| Formula | Space group | System | observed | Functional | Remark | Result |
|---|---|---|---|---|---|---|
| Na₂LaIrO₆ | P2₁/c | - | - | DFT (r2SCAN) | - | magnetic moment 0.00 μB per atom |
| Ti₃SBr₄Cl₃ | P3 | - | - | r²SCAN+U+rVV10 | - | area-normalized exfoliation energy 13.2 meV/Å²; E_exf per atom 55 meV per atom; vacuum potential jump across the isolated layer 0.26 eV; net moment μ_net of the free-standing layer 3 μB per formula unit; geometric thickness of one layer (without vdW radii) 2.99 angstrom |
| TiNbTe4 | P2/m | - | - | r²SCAN+rVV10 | - | E_form -0.65 eV/atom |
| Fd-3m Mg2GeO4(110) on Cmcm Sr2Ta2O7(010) | - | - | - | r²SCAN+rVV10 | - | work of separation W_sep 1.39 J/m2; shortest interfacial contact distance 2.15 angstrom; interface dipole barrier 0.0858 eV |
| C₁₁H₇Co₂N₃O₇ | P1̄ | - | - | r²SCAN+rVV10 | - | average Bader charge of Co 1.43 e; average Bader charge of C 0.65 e; average Bader charge of O -1.26 e; average Bader charge of N -1.00 e; average Bader charge of H 0.25 e |
| Zr₄BN₃(101) surface | Cmcm | - | - | DFT (r2SCAN) | - | specific surface energy 1.74 J/m2 |
| Ba3SrRu2O9 | P-3m1 | - | - | DFT (r2SCAN) | - | energy separation to the next valence band of the same spin 0.05 eV |
| Ba₂VN₃ | Cmce | native vanadium interstitial | - | r²SCAN with HSE06 band edges | further charges may be stable | trap level Et − Ev (5+/3+) 0.88 eV; trap depth Ec − Et (5+/3+) 1.52 eV; trap level Et − Ev (3+/2+) 1.23 eV; trap depth Ec − Et (3+/2+) 1.17 eV |
| MgCdGe2As4 | I-4 | Er on Cd's site, in the growth that favours it most | - | r²SCAN+rVV10 with HSE06 band edges | - | energy of defect formation with the Fermi level at the gap centre 1.93 eV |
| Sr3Er2UAs6 | C2/m | - | - | r²SCAN+rVV10 shifted to the HSE06 gap | 4f levels left out | computed blueshift of the absorption onset from the bandgap 0.06 eV; direct absorption edge (α = 10 μm⁻¹) 1.76 eV; optical absorption coefficient for vertical transitions at a wavelength of 589 nm 28 per μm; limiting efficiency of a 0.5-micrometre-thick solar cell based on the direct absorption spectrum 31.2 % |
| Ba₂YTaO₆ | I4/m | K_Ba | - | hybrid DFT (HSE06) | - | trap level Et − Ev (+/−) 0.54 eV; trap depth Ec − Et (+/−) 4.52 eV |
| Cu₂Al₂Se₃S | C2 | electrons in the conduction band | - | HSE06 + SOC | - | absolute Seebeck coefficient S(T = 600 K) at doping level N = 1e+18 cm⁻³ -372 μV K⁻¹; absolute Seebeck coefficient S(T = 600 K) at doping level N = 1e+19 cm⁻³ -186 μV K⁻¹; absolute Seebeck coefficient S(T = 600 K) at doping level N = 1e+20 cm⁻³ -78 μV K⁻¹ |
| Bi₂O₃ | Iba2 | - | Bi2O3 (P21/c): cohesive energy = 3.61 eV per atom (heats of formation); Bi2O3 (α (bismite), P21/c): density = 9.371 g/cm³ (X-ray) | r²SCAN+rVV10 | - | theoretical density 9.11 g/cm³; decomposition energy ΔEd (compound minus competing phases) 19 meV per atom; E_coh 4.05 eV/atom |
| C20H8S2 | P21/c | at 2 GPa | - | HSE06+D3 | - | computed electronic band gap 2.48 eV |
| CaLa₂Te₄ | I4̄2d | - | - | HSE06 + SOC | - | intrinsic carrier concentration at 900 K 6.4e+15 cm⁻³ |
| Ca₄FeO₅ | C2/m | - | - | r²SCAN+U shifted to the HSE06 gap | - | refractive index extrapolated to infinite wavelength 1.91; ε∞ 3.66; n(589 nm) 1.95; zero-frequency electronic birefringence Δn(0) 0.010; optical anisotropy Δn (589 nm) 0.011; νd 32 |
| Li₂V₂Se₃S | P3m1 | keeping the Li₂Nb₂Se₃S lattice | - | PET-OMAD-S (machine-learned potential) | - | Voigt–Reuss–Hill shear modulus 38.60 GPa; aggregate Young's modulus Y (VRH) 92.63 GPa; single-crystal elastic constant C11 125.5 GPa; single-crystal elastic constant C12 31.37 GPa; single-crystal elastic constant C13 17.36 GPa; single-crystal elastic constant C33 89.04 GPa |
| Cs2AgVBr6 | Fm-3m | - | - | r²SCAN+U+rVV10 | - | hull distance 5 meV per atom; theoretical density 4.84 g/cm³ |
| TiSHCl | R3m | - | - | rVV10 | - | average volume per atom 15.0 Å^3/atom |
| SrRhPt(001) surface | Imma | terminated by half a plane of Rh, with Sr beneath | - | DFT (r2SCAN) | - | electron work function 3.31 eV |
| CaPtCuZn₄ | Cmmm | - | - | DFT (r2SCAN) | - | theoretical density 8.11 g/cm³; decomposition energy ΔEd (compound minus competing phases) 23 meV per atom; E_coh 2.93 eV/atom; density of states at the Fermi energy 0.28 per eV per atom |
| Y₃Au₂Ag₃ | P6̄2m | +3% axial strain along [112̄0] at fixed cross-section | - | SevenNet-l3i5 (machine-learned potential) | - | strain energy per atom 6.432 meV per atom; uniaxial normal stress (compression negative) 2.834 GPa |
| Y₄Ni₃Bi₈ | P4̄m2 | - | - | r²SCAN+rVV10 | - | D(EF) with spin-orbit interaction 0.50 per eV per atom |
| Mn2Ru | P63/mmc | - | - | DFT (r2SCAN) | - | magnetic moment 0.00 μB per atom |
| MnCoRhSb | F4̄3m | - | MnCoRhSb (alloy, F-43m): saturation moment per atom = 1.375 μB (5 K, SQUID magnetometry) | r²SCAN + SOC | - | spin-only saturation magnetization μ₀M_s 1.19 T |
| diamond cubic Si | Fd-3m | Pt on Si's site | - | hybrid DFT (HSE06) | another spin is within 0.1 eV | total magnetic moment in charge state 0 0 μB; total magnetic moment in charge state -1 3 μB |
| CrPSe₄ | P1̄ | - | - | r²SCAN+rVV10 | - | hole mass along the a-axis 1.4 m_0; hole effective mass at 19° from the b axis 4.7 m_0; hole mass 19° off the ab-plane normal 14 m_0 |
| LaAgAuGe2 | I-4m2 | - | - | DFT (r2SCAN) | - | Vzz at the La nucleus 1.81 ×10²¹ V/m²; La-site field-gradient asymmetry parameter 0.00; magnitude of the La quadrupole coupling constant 9.01 MHz; highest NQR transition frequency for La 1.93 MHz; Vzz at the Ag nucleus -3.38 ×10²¹ V/m²; Ag-site field-gradient asymmetry parameter 0.00 |
| RaSeF | C2/m | - | - | r²SCAN + SOC | - | r2SCAN gap with SOC 2.03 eV |
| Ti2TeSe3 | Pm | - | - | hybrid DFT (HSE06) | - | computed electronic band gap Eg with SOC included 0.00 eV |
| Fe₂Ni | Immm | - | - | r²SCAN + SOC | - | local orbital moment on Ni for spin quantisation along the a axis 0.050 μB; orbital magnetic moment of nickel with spins along the b axis 0.059 μB |
| CsScTe₂ | R3̄m | - | - | DFT (r2SCAN) | - | average volume per atom 36.3 Å^3/atom |